{"formula": "PrFe4As12 (filled skutterudite, Im-3, 34 atoms per cell)", "source": "experimental", "conventional cell volume": "574.4 Å³, or 16.89 Å³ per atom"}
{"formula": "KCu4S3 (KCu4S3 type, P4/mmm, Z = 1)", "source": "experimental", "conventional cell volume": "140.8 Å³, or 17.60 Å³ per atom"}
{"formula": "NiSO3(H2O)6 (hexagonal, R3, hexagonal axes, Z = 3, single crystal, X-ray diffraction)", "source": "experimental", "conventional cell volume": "604.4 Å³, or 8.76 Å³ per atom"}
{"formula": "C6H8O2N3I (P-1, 40 atoms per cell, 298 K, diffraction)", "source": "experimental", "conventional cell volume": "457.9 Å³, or 11.45 Å³ per atom"}
{"formula": "TiCr2 (C15, Fd-3m, 24 atoms per cell, Ti positions partly replaced by Cr)", "source": "experimental", "conventional cell volume": "332.8 Å³, or 13.87 Å³ per atom"}
{"formula": "Sc2Ir6B (ordered double perovskite boride (boron-vacancy ordered, K2PtCl6-type arrangement), Fm-3m, Z = 4, X-ray diffraction)", "source": "experimental", "conventional cell volume": "505.3 Å³, or 14.04 Å³ per atom"}
{"formula": "Ni3Se2 (R32, hexagonal axes, 15 atoms per cell, diffraction)", "source": "experimental", "conventional cell volume": "228.3 Å³, or 15.22 Å³ per atom"}
{"formula": "Ca2PbO4 (Pbam, Z = 2, diffraction)", "source": "experimental", "conventional cell volume": "192.2 Å³, or 13.73 Å³ per atom"}